Calculated properties

## Eu(BF₄)₂ (C2/m)
r2SCAN results
me* (DOS): 0.61 m0
300 K effective density of conduction-band states NC: 1.2e+19 cm^-3
ΔE to next CB (same spin): 0.92 eV
separation between the spin-up and spin-down conduction band minima: 0.60 eV
energy separation to the next valence band of the same spin: 0.00 eV

## rubidium hexafluoroantimonate (R3̄), (011̄2) face, F termination above F
r2SCAN results
outward shift δz of outer F atoms with respect to mid-slab: 0.00 Å

## SrSnN₂ (R3̄m)
HSE06 results
calculated lowest direct bandgap: 2.16 eV

## Mg3HgAu2 (P4/mmm), on the lattice of Mg3IrAu2
r2SCAN results
average distance from each atom to its closest neighbor: 2.755 Å
average distance from the Hg site to its 8 nearest neighbors: 2.868 Å

## Y₃Ru₂Ga₄ (C2/m)
r2SCAN results
per-atom electron population of the occupied Y(4d) states: 2.0
yttrium 4d band centre (filled states only, Fermi level at zero): -1.94 eV
per-atom electron population of the occupied Ru(4d) states: 7.4
ruthenium 4d band centre (filled states only, Fermi level at zero): -1.92 eV
per-atom electron population of the occupied Ga(4s) states: 1.1
gallium 4s band centre (filled states only, Fermi level at zero): -6.66 eV

## full-Heusler TiFe2Ge (Fm-3m)
PBEsol results
frequency of the lowest Γ-point optical mode (negative values denote imaginary frequencies): 246.8 cm⁻¹

## tin(IV) oxide (P2₁/c)
r2SCAN+rVV10 results
volume per atom: 11.9 Å³/atom
lab value: SnO2 (P42/mnm): volume = 11.92 Å³/atom (diffraction)

## elemental antimony (I4₁/amd)
r2SCAN+rVV10 results
resistivity × MFP, worst axis: 7.70 ×10⁻¹⁶ Ω m²

## GaN(0001̄) covered by FeB₄
r2SCAN results
interfacial energy: 1.76 J/m²

## Ge4Se3S (Pmn21), holes
r2SCAN with spin–orbit coupling results
remark: The undoped crystal's own electrons and holes change the coefficient by 10 μV/K or more up to 10¹⁸ per cm³ at 900 K, and the second set's often at heavier doping and lower temperature too. Those values hang on the gap, and on giving electrons and holes the same relaxation time. r2SCAN usually makes a gap too narrow. HSE06 gives these bands a gap of 1.11 eV
S (900 K, doping 1e+18 cm⁻³): 454 μV/K
S (900 K, doping 1e+19 cm⁻³): 494 μV/K
S (900 K, doping 1e+20 cm⁻³): 304 μV/K
S (900 K, doping 1e+21 cm⁻³): 136 μV/K

## Bi₂Cu₄Te₃Se₂ (R3̄m)
HSEsol results
net magnetic moment μ: 0.00 μ_B/atom

## AuIn₆Sn₂ (P6̄2m)
r2SCAN results
lightness (L*): 93
a* coordinate in CIELAB color space: -1
yellowness (b*): 0.00
chroma C*: 1

## Sc2NbZn (P4/mmm), -3.6% biaxial strain in the (100) plane
TPSS results
D(E) averaged from about 0.2 eV below to about 0.2 eV above EF: 0.901 states/eV per atom
average band velocity magnitude at EF: 3.095 10⁵ m/s

## MgZn₅Se₄Te₂ (P3m1)
r2SCAN results
formation energy per atom: -0.82 eV per atom

## Sr₂LaScO₅ (C2/m)
r2SCAN results
net magnetic moment μ: 0.00 μ_B/atom

## C₂H₆O₂Se (C2/c)
HSE06 results
calculated band gap Eg: 4.58 eV